Calculated properties

- zinc-blende GaAs (No. 216), B-Be pair (B(Ga)–Be(Ga)): r²SCAN E(d = 5.67 Å) − E(nearest pair) for q = -1 (lowest found) -0.05 eV
- tetragonal BeCN2 (No. 122), Cu interstitial: r²SCAN with HSE06 band edges ε(2+/+) − Ev 1.39 eV, Ec − ε(2+/+) 4.42 eV
- tetragonal MgHfMoO6 (No. 102), Hf vacancy: HSE06 (remark: further charges may be stable) ε(+/4−) − Ev 1.22 eV, Ec − ε(+/4−) 1.86 eV
- Pb5As3O9Cl (P63/m): r²SCAN shifted to the HSE06 gap long-wavelength limit of the optical refractive index n∞ 2.18, ion-clamped dielectric constant 4.76, real part of the complex refractive index at 589 nm 2.27, long-wavelength refractive-index anisotropy 0.027, Δn(589 nm) 0.021, Abbe no. 19; vs observed: refractive index = 2.295 (finnemanite, single crystal, at 589 nm, in the basal plane), size of the birefringence = 0.01 (finnemanite, single crystal, at 589 nm)
- rhombohedral K2ZnGeCl6 (No. 146): HISS volume per atom 33.4 Å3/atom
- monoclinic CsCr5Se8 (No. 12): r²SCAN depth of the other spin channel's band edge below the valence band maximum 0.26 eV, energy of the other spin channel's band edge above the conduction band minimum 0.79 eV
- InGaAs2(110)–Pt5Ga3 interface: r²SCAN with HSE06 band edges (remark: this method failed its lab check) electron Schottky barrier 0.05 eV, hole Schottky barrier 0.47 eV
- YNiO3 (Pnma), (100) surface: r²SCAN surface energy 1.51 J/m²
- MgHgNiF6 (P-31c): r²SCAN+U energy above hull (E_hull) 29 meV/atom, crystallographic density Dx 5.72 g cm⁻³, formation energy with SOC -2.559 eV per atom
- rhombohedral MgCdZn5O7 (No. 160): HSE06 lowest zone-center optical phonon frequency (negative if imaginary) 35.51 cm-1
- monoclinic Sc2AlN3 (No. 12), shear strain of +1.5% between the [010] and [100] directions: r²SCAN+rVV10 elastic strain energy 1.055 meV/atom, stress in shear 2.177 GPa
- TiPTe (Immm): PET-OMat-S (machine-learned potential) lowest zone-center optical phonon frequency (negative if imaginary) 97.36 cm-1
- triclinic C11H15BF2 (No. 2): r²SCAN+rVV10 shifted to the HSE06 gap absorption threshold for vertical transitions at α = 1 μm⁻¹ 4.43 eV, calculated offset of the absorption onset above the band gap 0.23 eV, absorption threshold for vertical transitions at α = 10 μm⁻¹ 4.70 eV, direct contribution to the absorption coefficient at 589 nm 0.00 per μm, maximum theoretical PV efficiency for a 0.5-micrometer-thick absorber (direct absorption only) 0.0 %
- monoclinic MoWS6 (No. 12): GGA-PBEsol incompressibility 85 GPa
- Li2GdDyF8 (I-4): r²SCAN ΔE to next CB (same spin) 0.00 eV, separation between Ec↑ and Ec↓ 1.78 eV, effective mass (holes) 23 m_e, density-of-states mass md* for holes 16 m_e, valence band effective density of states Nv at room temperature 1.6e+21 per cm³, valence-band separation Ev1 − Ev2 within the VBM spin channel 0.04 eV
- rhombohedral In4AlAs4Sb (No. 160): GGA-PBEsol (remark: without LO-TO splitting) highest phonon wavenumber at q = 0 (without LO–TO splitting) 347 cm-1
- cubic MnCo3 (No. 221): r²SCAN magnetization M 2.25 μB per atom; vs observed: Co0.75Mn0.25 (alloy, Fm-3m): saturation moment per atom = 0.5 μB (magnetisation)
- tetragonal Ba2V2Se2OF2 (No. 139), under uniaxial strain of +0.75% in the [100] direction: r²SCAN+D3(BJ) (remark: not the ground state) calculated energy gap 0.32 eV
- Fm-3m ScAs(100) on I4/mmm Ba3In2O6(001): r²SCAN+rVV10 smallest cross-interface atomic separation 2.00 Å, interface dipole potential 1.49 eV
- monoclinic Na2In2GeS6 (No. 9): optB86b-vdW volume per atom 25.2 Å3/atom; vs observed: volume = 25.07 Å³/atom (293 K, diffraction)
- triclinic YSc5WO12 (No. 1): r²SCAN (remark: without LO-TO splitting) highest phonon wavenumber at q = 0 (without LO–TO splitting) 834 cm-1
- monoclinic La2Ru2Cu (No. 15): r²SCAN Re εr at 633 nm wavelength 4.5, imaginary part of the dielectric function at 633 nm 27
- orthorhombic BaAg2ZnIn (No. 44): r²SCAN formation energy -0.28 eV per atom
- AlSe2 (P1): HSE06 volume per atom 26.3 Å3/atom